{"formula": "Nb4SnB2S", "sg": "P-6m2", "xc": "PET-OMat, quasi-harmonic to first order, at constant pressure (on a structure that the potential relaxed and DFT didn't)", "MLIP-predicted specific heat at constant pressure at 300 K [J/(mol K)]": 165.6}
{"formula": "BeNa2N4", "sg": "#41", "xc": "a learned potential, harmonic, at constant volume, on a structure that the potential relaxed and DFT didn't", "harmonic heat capacity at 298 K by a learned potential [J/(mol K)]": 121.1}
{"formula": "ScAlB2O6", "sg": "#148", "xc": "PET-OMAD, quasi-harmonic to first order, at constant pressure (on a structure that the potential relaxed and DFT didn't)", "MLIP-predicted specific heat at constant pressure at 300 K [J/(mol K)]": 154}
{"formula": "B2SbP", "sg": "P-4m2", "xc": "PET-OMAD-S (machine-learned potential)", "αV/3 (300 K) [10⁻⁶/K]": 4.348, "Grüneisen coefficient at a temperature of 300 K": 0.854, "heat capacity at 300 K under constant pressure [J/(mol K)]": 68.92, "entropy (298.15 K) [J/(mol K)]": 64.36}
{"formula": "ordered In0.25Ga0.5Al0.25As", "sg": "#111", "xc": "PET-OMAD-S (machine-learned potential)", "lowest zone-center optical phonon frequency (negative if imaginary) [cm^-1]": 50.13, "αV/3 (300 K) [10⁻⁶/K]": 4.852, "Grüneisen coefficient at a temperature of 300 K": 0.551, "heat capacity at 300 K under constant pressure [J/(mol K)]": 46.54, "entropy (298.15 K) [J/(mol K)]": 68.66}
{"formula": "rhombohedral Bi", "xc": "PET-OMAD-S (machine-learned potential)", "lowest zone-center optical phonon frequency (negative if imaginary) [cm^-1]": 64.01, "αV/3 (300 K) [10⁻⁶/K]": 10.79, "Grüneisen coefficient at a temperature of 300 K": 0.910, "heat capacity at 300 K under constant pressure [J/(mol K)]": 24.89, "entropy (298.15 K) [J/(mol K)]": 54.98, "experiment": "linear thermal expansion coefficient = 13.4 10⁻⁶/K (polycrystal, 298 K, CRC Handbook value), Grüneisen parameter = 1.11 (thermodynamic), heat capacity = 25.5 J/(mol K) (near room temperature), standard entropy = 56.7 J/(mol K) (298.15 K, evaluated compilation)"}
{"formula": "HfLiKTe3", "sg": "#63", "xc": "r2SCAN, harmonic, at constant volume", "constant-volume heat capacity at 298 K (r2SCAN, harmonic approximation) [J/(mol K)]": 141.6}
{"formula": "PdCu2Cs4S6", "sg": "#12", "case": "element: Cu", "xc": "harmonic phonons in HSE06 (as a correction to r2SCAN's)", "first phononic band gap edge ratio ω_top/ω_bottom from HSE06 (1 when there is no gap)": 1.34, "harmonic ZPVE at the HSE06 level [meV per atom]": 29.7, "vibrational entropy at 298 K (HSE06) [J/(mol K)]": 534, "heat capacity at 298 K in the harmonic approximation (HSE06) [J/(mol K)]": 302, "copper phonon band centre (HSE06 hybrid functional) [cm^-1]": 206, "HSE06 mean force constant of Cu [N/m]": 226}
{"formula": "ordered CdTe0.75S0.25", "sg": "#215", "xc": "PET-OMAD-S (machine-learned potential)", "αV/3 (300 K) [10⁻⁶/K]": 5.376, "Grüneisen coefficient at a temperature of 300 K": 0.556, "heat capacity at 300 K under constant pressure [J/(mol K)]": 48.36, "entropy (298.15 K) [J/(mol K)]": 90.88}
{"formula": "face-centered cubic Ag", "xc": "PBEsol", "αV/3 (300 K) [10⁻⁶/K]": 16.81, "Grüneisen coefficient at a temperature of 300 K": 2.447, "heat capacity at 300 K under constant pressure [J/(mol K)]": 25.32, "entropy (298.15 K) [J/(mol K)]": 41.26, "experiment": "linear thermal expansion coefficient = 20 10⁻⁶/K (273 to 373 K), Grüneisen parameter = 2.4 (300 K, nominal value), heat capacity = 25.2 J/(mol K) (298 K), standard entropy = 42.55 J/(mol K) (native silver, 298 K)"}
{"formula": "AgAu5", "sg": "P4/mmm", "xc": "PET-MAD, harmonic (on a structure that the potential relaxed and DFT didn't)", "ω_upper/ω_lower of the lowest phonon gap (MLIP, 1 if none)": 1, "zero-point vibrational energy (ZPVE) from a machine-learning interatomic potential [meV per atom]": 15.7, "vibrational entropy at 298 K by a learned potential [J/(mol K)]": 295.8, "harmonic heat capacity at 298 K by a learned potential [J/(mol K)]": 147.6}
{"formula": "Ru2BaO6", "sg": "#162", "case": "element: Ru", "xc": "r2SCAN+rVV10, harmonic", "first phonon band gap edge ratio from r2SCAN (upper/lower, 1 when there is no gap)": 1.07, "r2SCAN-calculated energy of zero-point motion [meV per atom]": 65.6, "phonon entropy at 298 K calculated with r2SCAN [J/(mol K)]": 187.2, "constant-volume heat capacity at 298 K (r2SCAN, harmonic approximation) [J/(mol K)]": 171.0, "r2SCAN Ru-projected mean phonon frequency ⟨ω⟩ [cm^-1]": 254, "one-dimensional root-mean-square displacement of ruthenium at 298 K from r2SCAN [Å]": 0.072}
{"formula": "NbAs2", "sg": "#12", "xc": "PET-OMAD-S (machine-learned potential)", "lowest zone-center optical phonon frequency (negative if imaginary) [cm^-1]": 131.1, "αV/3 (300 K) [10⁻⁶/K]": 8.145, "Grüneisen coefficient at a temperature of 300 K": 1.369, "heat capacity at 300 K under constant pressure [J/(mol K)]": 70.59, "entropy (298.15 K) [J/(mol K)]": 90.75}
{"formula": "Co3MnO4", "sg": "Cmmm", "xc": "a learned potential, quasi-harmonic to first order, at constant pressure, on a structure that the potential relaxed and DFT didn't", "MLIP-predicted specific heat at constant pressure at 300 K [J/(mol K)]": 171.2}
{"formula": "cubic CaF2", "xc": "PET-OMAD-S (machine-learned potential)", "αV/3 (300 K) [10⁻⁶/K]": 19.06, "Grüneisen coefficient at a temperature of 300 K": 1.740, "heat capacity at 300 K under constant pressure [J/(mol K)]": 67.77, "entropy (298.15 K) [J/(mol K)]": 69.06, "experiment": "linear thermal expansion coefficient = 18.85 10⁻⁶/K (at 273 K), Grüneisen parameter = 1.83 (298 K), heat capacity = 66.9 J/(mol K) (fluorite, single crystal, 296.5 K), standard entropy = 68.87 J/(mol K)"}
{"formula": "GdCaNaF6", "sg": "#143", "xc": "PBEsol, harmonic", "highest phonon frequency calculated with PBEsol [cm^-1]": 446, "largest imaginary phonon frequency from PBEsol (shown as negative, 0 if none) [cm^-1]": 0, "lowest non-acoustic phonon frequency at Γ using the PBEsol functional (negative values denote imaginary modes) [cm^-1]": 79, "harmonic Cv(298 K) from PBEsol [J/(mol K)]": 198.0}